Computed values

Compound & Space group & Case & Method & Remark & Result & experiment \\
\hline
α-NaAlO2 & R-3m, no. 166 & - & r²SCAN & - & E_form -2.85 eV atom⁻¹ & NaAlO2 (Pna21): formation enthalpy -273 kcal/mol (298 K) \\
Ba2Y2CuPtO8 & Pnma, no. 62 & - & r²SCAN & - & valence-band separation Ev1 − Ev2 within the VBM spin channel 0.00 eV & - \\
BaLaPt2Zn2 & P-3m1, no. 164 & - & r²SCAN & metallic, and in good metals electrons carry most of the heat & ratio of bulk to shear moduli (K/G) 4.92; compressional wave velocity 3.09 km/s; shear-wave speed cs 1.23 km/s; mean sound speed 1.40 km/s; Debye temperature 144 K; glass limit of κ_lat 0.37 W/m-K & - \\
Cs2SnCl5I & I4mm, no. 107 & - & N12 & - & frequency of the lowest Γ-point optical mode (negative values denote imaginary frequencies) -46.71 cm^-1; mean clamped-ion dielectric constant 2.824; directionally averaged long-wavelength refractive index 1.680 & - \\
C6H6Cl2KNO3S & P21/c, no. 14 & - & HSE06 & - & calculated smallest valence-to-conduction band separation at the same k-point 4.49 eV; calculated Eg (with SOC) 4.40 eV & - \\
V3Cr2Ga2 & C2/m, no. 12 & - & r²SCAN & - & D(EF) 0.64 per eV per atom & - \\
ZrNbHg6 & Amm2, no. 38 & - & r²SCAN & - & V/N 20.7 Å³ per atom & - \\
Ba5Mg4In4 & I4/m, no. 87 & - & r²SCAN & - & In quadrupolar coupling magnitude 104 MHz; highest nuclear quadrupole resonance frequency of indium 17.4 MHz & - \\
Ba2BiSe4 & Pbam, no. 55 & - & r²SCAN+rVV10 & - & calculated Eg (with SOC) 0.00 eV & - \\
Sn2GeTe4 & C2/m & - & GGA-PBEsol & - & E_form -0.15 eV atom⁻¹ & - \\
W2Te3 & P-31c, no. 163 & - & r²SCAN+rVV10 & - & E_form 0.10 eV atom⁻¹ & - \\
fcc Ag(111) deposited on hexagonal perovskite Ba5Ta4O15(0001) & - & - & r²SCAN+rVV10 with HSE06 band edges & this method failed a lab check: a barrier's change between two metals on one substrate & φBn 0.874 eV; φBp 3.47 eV & - \\
Zr2CoAl3 & R-3m, no. 166 & - & r²SCAN & - & maximum magnetic moment on an individual atom 1.52 μB; net magnetization 0.00 T; spin polarization ratio at the Fermi energy (absolute value) 0.00 %; lowest energy among non-FM spin configurations, referenced to FM -43 meV per magnetic atom & - \\
IrGa & Pnma, no. 62 & - & LDA & - & near-Fermi-level density of states (DOS, window half-width ≈ 0.4 eV) 0.536 states/eV per atom & - \\
La3YO6 & R-3 & - & r²SCAN & - & static k value 16.0 & - \\
Mg(BH4)2 & F222, no. 22 & - & r²SCAN & - & electron effective mass 0.79 m_e & - \\
melt-quenched amorphous Si–Zr–Al–O–N (22.2 at.% Si, 9.5 at.% Zr, 7.9 at.% Al, 30.2 at.% O and 30.2 at.% N) & - & - & r²SCAN+rVV10 & a learned potential made the glass & specific heat capacity in the harmonic approximation at 100 K 0.186 kJ/(kg K); specific heat capacity in the harmonic approximation at 150 K 0.314 kJ/(kg K); specific heat capacity in the harmonic approximation at 200 K 0.425 kJ/(kg K); specific heat capacity in the harmonic approximation at 250 K 0.518 kJ/(kg K); specific heat capacity in the harmonic approximation at 300 K 0.594 kJ/(kg K); specific heat capacity in the harmonic approximation at 400 K 0.703 kJ/(kg K) & - \\
YAu4Sn & P6/mmm, no. 191 & - & r²SCAN & - & small-sphere absorption in water over the 400–700 nm range 22 μm²/μm³; small-sphere absorption in water over the 700–1350 nm range 3.1 μm²/μm³ & - \\
CuAlCr4Se8 & F-43m & - & r²SCAN and HSE06 & - & largest ωLO among the polar modes 353 cm^-1 & - \\
Ta2Rh4Zn3 & C2/m & - & r²SCAN & - & real permittivity ε′ at 633 nm 9.0; optical dielectric constant (imaginary part, 633 nm) 25 & - \\
InSb2Se & Pm, no. 6 & - & r²SCAN+rVV10 & - & DOS at the Fermi level (SOC included) 0.30 per eV per atom & - \\
Rb3Np2PuTe6 & P-31m & - & r²SCAN+rVV10 & - & electron effective mass for density of states calculations 13 m_e; effective density of states in the conduction band at 300 K 1.1e+21 per cm³; energy difference from the first conduction band to the next with the same spin 0.03 eV; effective mass (holes) 1.2 m_e; valence band DOS mass 2.0 m_e; effective density of states at the valence band edge at 300 K 7.1e+19 per cm³ & - \\
cubic BAs & F-43m, no. 216 & - & r²SCAN & without LO-TO splitting & highest Γ-point phonon frequency 697 cm^-1 & highest zone-centre phonon 698 cm⁻¹ (zinc blende, single crystal, 294 K, Raman spectroscopy) \\
AgCuAs2Se4 & Fmm2, no. 42 & - & r²SCAN+rVV10 & - & Ag 4d orbital occupancy per atom 9.8; occupied Ag 4d band center relative to the Fermi level -3.84 eV; Cu 3d orbital occupancy per atom 9.7; occupied Cu 3d band center relative to the Fermi level -2.28 eV; As 4s orbital occupancy per atom 1.9; occupied As 4s band center relative to the Fermi level -11.02 eV & - \\
RbCd(CO3)F & P-6m2 & (0001) surface, ending in half a plane of RbF over CdCO3, from the bulk band edges & HSE06 & - & surface EA 2.20 eV & - \\
LiTlNiF6 & P42nm & - & r²SCAN+U & - & E_form -2.37 eV atom⁻¹ & - \\
GeSi5C5Sn & P2 & neutral C vacancy (site 2 of 3), 24-atom cell & HSE06 & - & calculated occupied-unoccupied gap 0.000 eV & - \\
PdCrSbO6 & P42nm & at 300 K & r²SCAN+U & - & single-grain lattice thermal conductivity κl (a axis, 100 nm grain) 14 W/m-K; lattice thermal conductivity along the b axis within a single 100 nm grain 14 W/m-K; lattice thermal conductivity along the c axis within a single 100 nm grain 18 W/m-K & - \\
Sr2Cr3As2O2 & I4/mmm, no. 139 & isolated Co solute atom & r²SCAN & it replaces Cr; with a chemical potential of -0.24 eV for the replaced atom & solution energy relative to the elemental solute 0.16 eV & - \\
NaAc3Mn2O9 & P-3m1 & - & r²SCAN+U & - & maximum sphere-projected spin moment 2.50 μB & - \\
Zr4Rh7Ge6 & Im-3m, no. 229 & - & isotropic Eliashberg theory in r²SCAN & - & superconducting critical temperature Tc (isotropic Migdal–Eliashberg, r2SCAN, with any spin–orbit coupling correction) 0.0 K & - \\
Ta2Rh5Ga & Pbam & - & r²SCAN & - & Ga 4p orbital occupancy per atom 2.4; occupied Ga 4p band center relative to the Fermi level -4.19 eV & - \\